First-principles data

1. rhombohedral cesium cobalt chromium fluoride (Cs2Co3CrF12) (R-3m, #166): r2SCAN+U enthalpy of formation -2.69 eV/atom
2. face-centered cubic Pt(100) on tetragonal CoPt(100), fit 3: r2SCAN+rVV10 ideal work of separation 4.58 J m⁻², shortest distance across the interface 2.50 angstrom, contact potential Vc 1.37 eV
3. cubic scandium aluminum oxide (Sc3Al5O12) (Ia-3d, #230): HSE06 calculated smallest direct gap 5.87 eV
4. Sc4RuPd2In (R-3m): r2SCAN imaginary dielectric function ε2 (interband only) at 0.5 eV 93, imaginary dielectric function ε2 (interband only) at 0.75 eV 37, imaginary dielectric function ε2 (interband only) at 1 eV 21, imaginary dielectric function ε2 (interband only) at 1.25 eV 11, imaginary dielectric function ε2 (interband only) at 1.5 eV 8.2, imaginary dielectric function ε2 (interband only) at 2 eV 10
5. tetragonal copper molybdenum selenide (Cu2MoSe4) (I-42m, #121): r2SCAN + SOC (remark: The undoped crystal's own electrons and holes change the coefficient by 10 μV/K or more up to 10¹⁸ per cm³ at 900 K, and the second set's often at heavier doping and lower temperature too. Those values hang on the gap, and on giving electrons and holes the same relaxation time. r2SCAN usually makes a gap too narrow. HSE06 gives these bands a gap of 1.51 eV) ratio of a-axis electrical conductivity to relaxation time at 600 K without doping 0.00076 ×10¹⁸ per Ω m s, ratio of a-axis electrical conductivity to relaxation time at 900 K without doping 0.037 ×10¹⁸ per Ω m s, ratio of c-axis electrical conductivity to relaxation time at 600 K without doping 0.00029 ×10¹⁸ per Ω m s, ratio of c-axis electrical conductivity to relaxation time at 900 K without doping 0.014 ×10¹⁸ per Ω m s
6. Rb3LaCl6 (R-3), S substituting for Cl, 1 in 18: AM05 total magnetization of the cell 1 Bohr magnetons, maximum local spin moment 0.498 Bohr magnetons
7. monoclinic intermetallic CrRu5 (Cm, #8): r2SCAN enthalpy of formation 0.03 eV/atom
8. tetragonal yttrium magnesium antimonide (YMgSb) (I4/mmm, #139): r2SCAN+rVV10 Y 4d projected DOS at the Fermi level (states/eV per Y atom) 0.73, Sb 5s projected DOS at the Fermi level (states/eV per Sb atom) 0.010, Sb 5p projected DOS at the Fermi level (states/eV per Sb atom) 0.088
9. tetragonal intermetallic YIrGaAl4 (P4/mmm, #123): r2SCAN imaginary dielectric function ε2 (interband only) at 0.5 eV 26, imaginary dielectric function ε2 (interband only) at 0.75 eV 25, imaginary dielectric function ε2 (interband only) at 1 eV 22, imaginary dielectric function ε2 (interband only) at 1.25 eV 21, imaginary dielectric function ε2 (interband only) at 1.5 eV 23, imaginary dielectric function ε2 (interband only) at 2 eV 17
10. orthorhombic LaFe2AsN (Cmcm, #63): r2SCAN mass density 7.29 g/cm³, decomposition energy ΔEd (compound minus competing phases) 3 meV/atom, cohesion energy 4.98 eV/atom, density of states at the Fermi level 0.31 per eV per atom
11. pyrite-type rhodium disulphide: HSE06 maximum absolute site-projected moment within Rh spheres 0.67 Bohr magnetons
12. Pb2La4I3 (P-3m1): optB86b-vdW interlayer sliding barrier 1.40 meV/Å^2, interlayer sliding barrier (at the harder gap if there are two) 1.40 meV/Å^2
13. tetragonal Sr2Pt4Sb3As (P-4m2, #115): r2SCAN Pt 5d PDOS per atom integrated over occupied states 9.1, mean energy of the filled platinum 5d states measured from the Fermi level -3.52 eV, Sb 5s PDOS per atom integrated over occupied states 1.7, mean energy of the filled antimony 5s states measured from the Fermi level -10.04 eV, Sb 5p PDOS per atom integrated over occupied states 3.6, mean energy of the filled antimony 5p states measured from the Fermi level -3.88 eV
14. tetragonal AlInP2(100) [zincblende (110)] on tetragonal LaOF(100): r2SCAN+rVV10 with HSE06 band edges valence band discontinuity ΔEv (positive if higher in the film) 2.63 eV, conduction band discontinuity ΔEc (positive if higher in the film) -1.57 eV
15. tetragonal manganese titanium oxide (MnTi2O4) (I41/a, #88), (110) surface plane, terminated by a half layer of Mn over O, from the bulk band edges: HSE06 surface electron affinity (EA) 2.84 eV
16. orthorhombic intermetallic Ca2RuPtSn4 (Amm2, #38): r2SCAN wavelength of the reflectance dip 670 nm, dip reflectance 45 %
17. zinc-blende Ge0.5Si0.5: r2SCAN dimensionless Fröhlich hole–LO-phonon coupling strength 0.00044, Frohlich parameter (electron) 0.00045
18. cubic titanium iron cobalt silicide (TiFeCoSi) (F-43m, #216): MACE-MPA-0 (machine-learned potential) atomic volume 11.4 Å³ per atom
19. wakefieldite (yttrium vanadate), under uniaxial strain of +1% in the [001] direction: HSE06 calculated band gap 4.41 eV [lab value: unstrained YVO4 (I41/amd): optical gap = 4.0 eV (absorption edge, approximate)]
20. tetragonal intermetallic HfZrAu (001) surface (I4mm, #107), terminated by Zr over Hf and, on the other side, terminated by Au over Hf: r2SCAN average surface energy of the two slab faces 1.61 J m⁻², mean tensile surface stress averaged over in-plane directions 1.3 N/m
21. tetragonal CeCuOS (P4/nmm, #129): r2SCAN bulk modulus K 88 GPa
22. tetragonal Co2Pd2GeSi (P4mm, #99): HISS density of states within about 0.2 eV of the Fermi energy 0.320 states/eV per atom, electron spin polarization in an energy window around EF 7.49 %, maximum local spin moment 2.273 Bohr magnetons
23. monoclinic In4AlGaP2As4 (Cm, #8), biaxial ε∥ = +0.75%, (001) plane: HSE06 atomic volume 25.9 Å³ per atom
24. ZrTe2 (Pa-3): rev-vdW-DF2 enthalpy of formation -0.61 eV/atom [lab value: ZrTe2 (P-3m1): formation enthalpy = -294.1 kJ/mol (powder, 298.15 K, fluorine combustion calorimetry)]